Calculations on AlB2-type NbB2 (space group P6/mmm) with the RPA on formation and cohesion (on r2SCAN's orbitals) yield a compound formation energy from RPA total energies of -0.74 eV/atom and a cohesive energy E_coh from ACFDT-RPA of 6.79 eV/atom. In experiments on it, the formation enthalpy is -255.9 kJ/mol (298 K, fluorine bomb calorimetry) and the cohesive energy is 480.3 kcal/mol (derived from the formation enthalpy).